Calculated properties

HgIn2Se4 (I-4, No. 82) was studied in vdW-DF2, where its average volume per atom equals 32.8 A^3/atom. As measured, it has a volume of 28.00 Å³/atom (diffraction).

Within G0W0 with spin-orbit coupling, SrPbSeS (P4/mmm, No. 123) is found to have a calculated band gap Eg of 0.78 eV.

Within LDA, the (010) surface plane of TiTa2Mo (Immm, No. 71) (4.6 Å thick layer) is found to have a DOS within ~0.2 eV of EF of 1.582 states/eV per atom.

LaPt4Ga (Cmmm) was studied in r2SCAN, where its resistivity × MFP, worst axis equals 20.0 ×10⁻¹⁶ Ω m².

Within PET-OMat-S (machine-learned potential), AuInS2 (P4_2/m, No. 84) is found to have an average volume per atom of 34.6 A^3/atom.

W(110) [Im-3m] on top of ScPd3(110) [Pm-3m] was studied in r²SCAN+rVV10, where its ideal work of separation equals 4.28 J m⁻², its shortest interfacial contact distance equals 2.51 Å and its work function of W minus that of ScPd3 equals 0.317 eV.

Within r2SCAN, Sc6NiSb2 (P-62m, No. 189) is found to have an average volume per atom of 22.0 A^3/atom.

Within HSE06, Cu_{Pd} in Pd2AuAl (P4/mmm, No. 123) (on 1 of 16 sublattice sites) is found to have a DOS within ~0.4 eV of EF of 0.259 states/eV per atom.

Within HSE06, SnAlF5 (Immm) is found to have a minimum optical phonon frequency ω_min at the Γ point (imaginary modes negative) of 18.43 cm-1.

Within r2SCAN, Y5W2C7 (Cmmm) is found to have a reflectance trough wavelength of 670 nm and a reflectance at the dip of 39 %.

Pd4Cu3In (I4/mmm, No. 139) was studied in r2SCAN, where its absolute value of the nuclear quadrupole coupling constant of indium equals 35.7 MHz and its frequency of the uppermost In NQR line equals 5.95 MHz.

Ca2ScHfBi4 (P2/m) was studied in r²SCAN+rVV10 (remark: metallic, and in good metals electrons carry most of the heat), where its bulk-to-shear modulus ratio equals 2.05, its speed of sound (longitudinal) equals 3.28 km/s, its shear sound velocity equals 1.78 km/s, its average elastic wave velocity vm equals 1.99 km/s, its θD equals 191 K and its minimum lattice thermal conductivity equals 0.40 W/mK.

Sn5SbTe4 (I4/mmm, No. 139) was studied in r²SCAN+rVV10, where its real part of the dielectric function at 633 nm equals -29 and its optical dielectric constant (imaginary part, 633 nm) equals 36.

The 121Sb Mössbauer spectrum of Rb3SnBiSb2 (Cm, No. 8) was studied in r²SCAN+rVV10, where its average isomer shift relative to InSb equals -0.82 mm/s.

Mg2IrAl3 (R-3m) was studied in r2SCAN, where its real part of the dielectric function at 633 nm equals -7.3 and its optical dielectric constant (imaginary part, 633 nm) equals 27.

Within r²SCAN+rVV10, Au2SnTe (P2_1/m, No. 11) is found to have a calculated band gap Eg of 0.00 eV.

Within r²SCAN+U, Fe12O13 (P1) is found to have a closest Fe–O contact distance of 1.97 Å.

Within r2SCAN, TlC3H2Se (P-1, No. 2) is found to have a mean Tl Bader volume of 32.8 Å³, a mean C Bader volume of 11.2 Å³, a mean H Bader volume of 5.9 Å³ and a mean Se Bader volume of 30.7 Å³.

HfVPd14 (P4/mmm, No. 123) was studied in r2SCAN, where its resistivity × MFP, worst axis equals 14.4 ×10⁻¹⁶ Ω m² and its transport spin polarization equals 1 %.

Within PBEsol, CsLaS2 (R3m, No. 160) is found to have a minimum optical phonon frequency ω_min at the Γ point (imaginary modes negative) of 52.79 cm-1, an average lattice thermal conductivity at 300 K of 2.581 W/mK, a 300 K lattice thermal conductivity (LTC) transverse to the c axis of 3.170 W/mK, a c-axis κ_lat at 300 K of 1.401 W/mK and a κl,avg (300 K, no isotope scattering) of 2.583 W/mK.

Within r2SCAN, Mg2IrAu (I4/mmm) is found to have a resistivity × MFP, worst axis of 14.7 ×10⁻¹⁶ Ω m².

Rb2LiSb (F-43m, No. 216) was studied in DD-RSH-CAM, where its calculated minimum direct band gap equals 1.488 eV.

Y3Ir3Ga (Cmcm, No. 63) was studied in r2SCAN, where its Im ε_inter at ħω = 3 eV equals 13 and its Im ε_inter at ħω = 5 eV equals 8.0.

CaV2O(PO4)2 (Pnma, No. 62) was studied in r²SCAN+U, where its one-dimensional rms displacement of Ca atoms at 298 K equals 0.097 Å, its one-dimensional rms displacement of V atoms at 298 K equals 0.067 Å, its one-dimensional rms displacement of P atoms at 298 K equals 0.071 Å and its one-dimensional rms displacement of O atoms at 298 K equals 0.097 Å.

Bi2MoO6 (I-42m) was studied in r2SCAN, where its valence-band hole effective mass within the ab plane equals 3.9 m_e and its hole effective mass along the c axis equals 41 m_e.

Within r2SCAN, Y3Pt7Si4 (C2/m, No. 12) is found to have a heat of formation of -1.18 eV per atom.

Within r2SCAN, ZnGa2S4 (P-42m) (at 600 K) is found to have a median phonon mean free path for heat conduction of 60 nm, a median group velocity of heat-carrying phonons of 2.9 km/s and a median phonon lifetime (heat-carrying modes) of 18 ps.

KGaAs4 (Pnma) (temperature: 900, bands: hse06, carriers: holes, doping: 19) was studied in strained cells' stresses (r²SCAN), where its P-wave modulus M as provided to AMSET equals 65 GPa.

Within r²SCAN+rVV10, Sb2F13 (P-1) is found to have a bulk modulus B0 of 14 GPa.

RbCuCrTe2Se (P2_1/m, No. 11) was studied in r²SCAN+rVV10, where its net magnetic moment μ equals 0.42 μ_B/atom.

Sn(SeO3)2 (Pa-3, No. 205) was studied in r2SCAN, where its αe equals 1.51, its stabilisation energy of the electron polaron equals 101 meV, its polaron mass for electrons equals 0.57 m_e and its effective longitudinal optical phonon frequency equals 66 meV.

Within r2SCAN, BaAgCuS2 (Cmme) is found to have an αe of 1.97, a stabilisation energy of the electron polaron of 47 meV, a polaron mass for electrons of 0.91 m_e, a Fröhlich electron-phonon coupling parameter for holes of 2.03, a hole polaron binding energy of 48 meV and a h⁺ polaron eff. mass of 1.1 m_e.